At the r²SCAN+rVV10 with HSE06 band edges level, a RuSi (100)/Ca4P2O (001) heterostructure shows a VBO (RuSi relative to Ca4P2O) of 0.77 eV and a CBO (RuSi relative to Ca4P2O) of -0.57 eV.

According to r²SCAN with HSE06 band edges, O on P's site in NaP [P212121] (site 4a at 0.15 0.18 0.12, in the growth that favours it most) has a formation energy at the VBM for charge state +1 of 2.19 eV, a formation energy at the VBM for charge state 0 of 2.27 eV and a formation energy at the VBM for charge state -1 of 3.10 eV.

When unstrained Cs2AgBiCl6 (Fm-3m) is measured, the volume is 31.43 Å³/atom (293 K, diffraction). According to DFT (PBEsol), Cs2AgBiCl6 double perovskite [Fm-3m] (-0.75% biaxial strain in the (001) plane) has a volume of 30.1 Å³ per atom.

At the r²SCAN+rVV10 level, C10H10CoN12O2 [P21/c] shows a Co 3d PDOS per atom integrated over occupied states of 7.2, a centre of gravity of the occupied Co 3d states with respect to the top of the valence band of -1.82 eV, a C 2p PDOS per atom integrated over occupied states of 2.4, a centre of gravity of the occupied C 2p states with respect to the top of the valence band of -5.95 eV, an O 2p PDOS per atom integrated over occupied states of 5.1 and a centre of gravity of the occupied O 2p states with respect to the top of the valence band of -5.09 eV.

At the DFT (r2SCAN) level, B2 CoGa [Pm-3m] (+3% biaxial strain in the (111) plane) shows a lowest zone-centre optic mode frequency (negative when imaginary) of 202.2 cm⁻¹.

According to r²SCAN+U, A-site-ordered perovskite LaMn3Cr4O12 has an average Bader volume of La of 15.9 Å^3, an average Bader volume of Mn of 8.8 Å^3, an average Bader volume of Cr of 7.4 Å^3 and an average Bader volume of O of 10.9 Å^3.

According to vdW-DF3-opt2, Ba2SrCl6 [P-62m] has a lowest zone-centre optic mode frequency (negative when imaginary) of 58.87 cm⁻¹.

According to DFT (r2SCAN), TbAgSb2 [P4/nmm] (remark: 4f moments left out) has a net spin moment of 0.00 μ_B/atom.

At the r²SCAN+rVV10 level, SrMg2Bi2 [P-3m1] (evaluated at temperature T = 600 K) shows a phonon frequency at 50% of cumulative κ_lat (grain size 100 nm) of 48 cm⁻¹ and a phonon frequency at 90% of cumulative κ_lat (grain size 100 nm) of 78 cm⁻¹.

At the DFT (r2SCAN) level, CsAlF4·2H2O [C2/c] shows a ΔE_hull of 0.0 meV atom⁻¹, a cohesive energy of 4.26 eV/atom and a ρ of 3.20 g/cm3.

According to r²SCAN+rVV10 with HSE06 band edges, a CuAlS2 (101)/NaI (100) heterostructure, coincidence cell 2 has a VBO (CuAlS2 relative to NaI) of 0.329 eV and a CBO (CuAlS2 relative to NaI) of -1.00 eV.

According to DFT (r2SCAN), RuSbO4 [P21/c] has a Ru 4d PDOS per atom integrated over occupied states of 6.2, a centre of gravity of the occupied Ru 4d states with respect to the top of the valence band of -2.58 eV, a Sb 5s PDOS per atom integrated over occupied states of 0.8, a centre of gravity of the occupied Sb 5s states with respect to the top of the valence band of -9.93 eV, a Sb 5p PDOS per atom integrated over occupied states of 1.1 and a centre of gravity of the occupied Sb 5p states with respect to the top of the valence band of -7.38 eV.

According to DFT (r2SCAN), Ti4GaC2P [P-6m2] has a modulus of elasticity in shear of 117 GPa, an E of 284 GPa, a Poisson coefficient of 0.21, a ρ of 5.00 g/cm3, a bulk modulus of 165 GPa and a universal anisotropy index A^U of 0.06.

At the HSE06 + SOC level, an In0.6875Al0.3125As0.875P0.125/In0.9375Al0.0625As0.25P0.75 heterostructure, (001) orientation, at the in-plane lattice constant of GaSb shows a CBO (In0.9375Al0.0625As0.25P0.75 relative to In0.6875Al0.3125As0.875P0.125) of -0.019 eV, a VBO (In0.6875Al0.3125As0.875P0.125 relative to In0.9375Al0.0625As0.25P0.75) of 0.098 eV, a calculated band gap of In0.6875Al0.3125As0.875P0.125 of 0.771 eV and a calculated band gap of In0.9375Al0.0625As0.25P0.75 of 0.851 eV.

According to DFT (r2SCAN), ZrMoSi [Pnma] has an average vacancy-set energy of 2.86 eV.

At the r²SCAN+rVV10 level, EuGdSe2 [R-3m] shows a Se 4p PDOS per atom integrated over occupied states of 4.5 and a Se 4p-band center vs. EF (occupied states) of -4.58 eV.